Mg₅Ag (P6̄2m, hexagonal) | r²SCAN | compression modulus 48 GPa
Li₂ZnGe (P6₃/mmc, hexagonal) | r²SCAN | density of states at the Fermi level 0.078 per eV per atom
Cu₂ZnHfS₄ (I4̄2m, tetragonal), under biaxial strain of +1.6% in the (001) plane | HSE06 | calculated band-gap energy 2.31 eV
RbAuH3 (I4/mmm), (301) surface | r²SCAN+rVV10 | surface energy 0.32 J m-2
SiTe₂ (silicon ditelluride) (Ibam, orthorhombic) | r²SCAN+rVV10 and r²SCAN | electron Fröhlich parameter αe 0.210 | polaronic binding energy of a conduction electron 8.0 meV | electron polaron mass 0.39 m₀ | mean energy of the longitudinal polar phonons 38 meV
V2Ru5As (Pbam) | r²SCAN | density of states at the Fermi level 0.37 per eV per atom
ordered PbS₀.₈Se₀.₂ (C2/m, monoclinic) | PBEsol | lowest Γ-point phonon frequency excluding acoustic modes (imaginary reported as negative) 41.59 cm⁻¹
SrCa2Te3 (P-3m1) | PBEsol | compression modulus 39 GPa
ScPdPtAl (F4̄3m, cubic) | r²SCAN | absorptive part of the interband relative permittivity at 0.5 eV 59 | absorptive part of the interband relative permittivity at 0.75 eV 53 | absorptive part of the interband relative permittivity at 1 eV 26 | absorptive part of the interband relative permittivity at 1.25 eV 22 | absorptive part of the interband relative permittivity at 1.5 eV 13 | absorptive part of the interband relative permittivity at 2 eV 5.4
CsMgH₃ (R3̄m, rhombohedral), Li interstitial | HSE06 (remark: further charges may be stable) | trap level Et − Ev (0/1+) 3.59 eV | trap depth Ec − Et (0/1+) 0.09 eV
ordered TiPdCuIn₀.₅Al₀.₅ (P4̄m2, tetragonal) | PBEsol | compression modulus 155 GPa
HfTa₃B₄ (Pmm2, orthorhombic) | r²SCAN | calculated band-gap energy 0.00 eV
Eu4OBr6 (P63mc), (11-20) surface, ending in Br (out of EuBr2) over EuBr (out of EuBr2) and Eu2OBr2, from the bulk band edges | r²SCAN+rVV10 | surface electron affinity χ 2.14 eV
cubic CsCl(110)/cubic CsPbCl₃(110) | r²SCAN+rVV10 | work of separation 0.231 J m-2 | shortest interatomic distance across the interface 3.00 angstrom | interface dipole potential step ΔV -0.964 eV
Nb3Au (Pm-3n), Zr substituting for Au, 25% Zr | MGGAC | near-Fermi-level density of states (DOS, window half-width ≈ 0.4 eV) 1.040 states/eV per atom
Y₂Mo₃O₁₂ (yttrium molybdate) (P4̄2₁m, tetragonal), Zr incorporated on the Y sublattice | r²SCAN with HSE06 band edges (remark: further charges may be stable) | E_ZPL (hole capture, initial charge 0) 3.78 eV | structural relaxation energy after a defect of charge 0 captures a hole 1.03 eV | average phonon energy ⟨ħω⟩ for hole trapping at a defect of charge 0 86 meV | lower limit of the Huang-Rhys parameter for hole capture at q = 0 11.9 | crossing-point barrier for nonradiative multiphonon hole capture by the center in charge state 0 1.85 eV | PL band maximum ħω_max for radiative capture of a VBM hole in charge state 0 2.75 eV
Sm2ReO5 (P4/n) | r²SCAN | ab-plane effective electron mass 0.90 m₀ | electron effective mass along c 2.0 m₀
ordered Mg₀.₅Zn₀.₅GeAs₂ (I4̄, tetragonal) | HSEsol | average volume per atom 23.1 Å^3/atom
BaLuCuS₃ (Cmcm, orthorhombic) | r²SCAN | electron DOS mass mde 0.62 m₀ | electron effective density of states (Nc) at 300 K 1.2e+19 cm^-3 | energy separation between the two lowest conduction bands 0.56 eV | hole effective mass mh* 0.95 m₀ | DOS effective mass m*_DOS (holes) 1.1 m₀ | valence-band effective DOS at 300 K 2.7e+19 cm^-3
KNbO(SeO₃)₂ (Cmc2₁, orthorhombic) | r²SCAN+rVV10 | average volume per atom 14.7 Å^3/atom
BaCeN2 (P63/mmc) | full matrix elements in PBEsol, on HSE06's bands | electron mobility μe (full matrix elements) 95 cm² V⁻¹ s⁻¹ | hole mobility calculated with full matrix elements 58 cm² V⁻¹ s⁻¹
wurtzite silicon carbide | r²SCAN | lowest Γ-point phonon frequency excluding acoustic modes (imaginary reported as negative) 270.7 cm⁻¹ | ε∞ (isotropic average) 6.587 | n_avg (long-wavelength limit, mean over directions) 2.566 | birefringence (ne − no) 0.066; vs experimental value: electronic permittivity 6.51 (in the basal plane, long-wavelength limit of Cauchy fit to measured indices), refractive index 2.6686 (2H, at 500 nm); SiC (moissanite, P63mc): size of the birefringence 0.043 (synthetic)
SrCaZnAsP (Cmc2₁, orthorhombic) | r²SCAN | stiffness coefficient c44 32.3 GPa | stiffness coefficient c55 40.9 GPa | stiffness coefficient c66 46.3 GPa
ordered Sn₀.₂₅Ge₀.₇₅ (R3m, rhombohedral), +1% (0001) biaxial strain, out-of-plane dimension fixed | r²SCAN | near-Fermi-level density of states (DOS, window half-width ≈ 0.2 eV) 0.045 states/eV per atom | strain energy 2.372 meV/atom | mean biaxial stress (tension positive) 1.441 GPa